Calculated properties

HSE06+BSE run on anatase (titanium(IV) oxide), -2% biaxial strain in the (100) plane finished: binding energy of the lowest direct exciton = 0.340 eV, energy of the lowest bright exciton = 3.655 eV, refractive index at 589 nm with excitons = 2.551; vs observed: TiO2 (I41/amd): exciton binding 0.18 eV (for the direct exciton, relative to the direct gap, at 20 K, by photoemission and ellipsometry, on an n-doped single crystal); unstrained TiO2 (anatase, I41/amd): refractive index 2.52 (mean index)
HSE06+BSE run on C2HgN2 (I-42d), +1.5% shear strain between [110] and [001] finished: binding energy of the lowest direct exciton = 1.585 eV, energy of the lowest bright exciton = 5.121 eV, refractive index at 589 nm with excitons = 1.739; vs observed: unstrained C2HgN2 (tetragonal, I-42d): refractive index 1.645 (at 589 nm, single value for anisotropic crystal)